| crystal | symmetry | case | functional | remark | result | expt. |
|---|---|---|---|---|---|---|
| amorphous Ta2O5 | - | interstitial H, mean over sites | HSE06 | this method failed its lab check; a learned potential made the glass; the carrier often lies away from the defect | (0/+) defect level above the top of the valence band 4.55 eV; (0/+) defect level below the bottom of the conduction band 0.33 eV; (-/0) defect level above the top of the valence band 3.76 eV; (-/0) defect level below the bottom of the conduction band 1.12 eV | - |
| TiMoTe4 | P-6m2 | - | rVV10 | - | frequency of the lowest Γ-point optical mode (negative values denote imaginary frequencies) 21.08 1/cm | - |
| RuSbP | Pmn21 | - | HSE06 | - | computed minimum vertical band gap 1.354 eV | - |
| monoclinic Y4Ni3Pd | Pm, No. 6 | - | r2SCAN | metallic, and in good metals electrons carry most of the heat | K/μ 4.34; vl 4.04 km/s; speed of sound (transverse waves) 1.69 km/s; average acoustic velocity 1.92 km/s; Debye temperature 208 K; minimum lattice thermal conductivity κ_min 0.55 W m-1 K-1 | - |
| cubic Ba4PbTi3O12 | Im-3m, No. 229 | - | r2SCAN | - | splitting of the top two valence bands 0.00 eV | - |
| monoclinic HfTaS2Se2 | C2/m, No. 12 | (100) biaxial strain, ε∥ = -2.25%, ε⊥ = 0 | r²SCAN+D3(BJ) | - | DOS within ~0.2 eV of EF 0.314 states/eV per atom; E_strain 13.62 meV per atom; average in-plane stress (tensile positive) -4.492 GPa | - |
| gamma-BaAlF5 | P21 | - | r2SCAN | - | second-order elastic constant C11 122 GPa; second-order elastic constant C12 48.6 GPa; second-order elastic constant C13 49.9 GPa; second-order elastic constant C22 63.7 GPa; second-order elastic constant C23 41.2 GPa; second-order elastic constant C33 112 GPa | - |
| Yb4Ni13C4 | Cmmm | - | r2SCAN | - | average QTAIM charge of Yb 1.49 e; average QTAIM charge of Ni -0.16 e; average QTAIM charge of C -0.97 e | - |
| kravtsovite (PdAg2S) | - | - | r2SCAN | - | Im ε_inter at ħω = 0.5 eV 14; Im ε_inter at ħω = 0.75 eV 15; Im ε_inter at ħω = 1 eV 14; Im ε_inter at ħω = 1.25 eV 14; Im ε_inter at ħω = 1.5 eV 14; Im ε_inter at ħω = 2 eV 10 | - |
| orthorhombic Ru2Ge3 | Pbcn, No. 60 | free carriers (electrons) | r²SCAN with spin–orbit coupling | The undoped crystal's own electrons and holes change the coefficient by 10 μV/K or more up to 10¹⁹ per cm³ at 600 K and up to 10²⁰ at 900 K, and the second set's often at heavier doping and lower temperature too. Those values, of which some even have their sign reversed, hang on the gap, and on giving electrons and holes the same relaxation time. In the DFT code and without spin-orbit coupling, HSE06 gives these bands a gap of 0.87 eV | thermoelectric power (TEP) at 300 K with doping of 1e+18 per cubic centimetre -626 uV/K; thermoelectric power (TEP) at 300 K with doping of 1e+19 per cubic centimetre -428 uV/K; thermoelectric power (TEP) at 300 K with doping of 1e+20 per cubic centimetre -234 uV/K; thermoelectric power (TEP) at 300 K with doping of 1e+21 per cubic centimetre -74 uV/K | - |
| monoclinic Tl3PaV2S6 | C2/m, No. 12 | - | r2SCAN | - | absolute local spin moment on V including SOC 2.25 Bohr magnetons | - |
| cubic CdSe(110) covered by C15 ZrW2(110) | - | - | r²SCAN+rVV10 | - | shortest interfacial contact distance 2.60 Å; interface dipole potential -0.26 eV | - |
| Ba2MnWO6 | I4/mmm | - | r2SCAN | not the ground state | Voigt–Reuss–Hill shear modulus 66.85 GPa; E_Hill 172.4 GPa; largest atomic spin magnetic moment 4.362 Bohr magnetons; isotropic Poisson ratio (VRH) 0.290; aggregate compressional wave velocity VP 5.551 km/s; polycrystalline transverse sound velocity 3.021 km/s | Ba2MnWO6 (Fm-3m): ordered moment = 4.5 μB (for Mn, give or take 0.1, at 2 K, by neutron diffraction, on a powder) |
| glassy 67.5HfO2·18.3Al2O3·7.1SiO2·7.1TiO2 | - | - | r²SCAN+rVV10 | a learned potential made the glass | mean Z*_Al 3.02 e; mean Z*_Hf 4.87 e; mean Z*_O -2.28 e; mean Z*_Si 3.52 e; mean Z*_Ti 4.58 e | - |
| karrooite (MgTi2O5) | - | free carriers (electrons) | HSE06 with spin–orbit coupling | - | thermoelectric power (TEP) at 300 K with doping of 1e+18 per cubic centimetre -658 uV/K; thermoelectric power (TEP) at 300 K with doping of 1e+19 per cubic centimetre -460 uV/K; thermoelectric power (TEP) at 300 K with doping of 1e+20 per cubic centimetre -265 uV/K; thermoelectric power (TEP) at 300 K with doping of 1e+21 per cubic centimetre -88 uV/K | - |
| Rb3TlCr2Br9 | P-3m1 | - | r²SCAN+U+rVV10 | - | formation energy from the elements -1.3 eV/atom | - |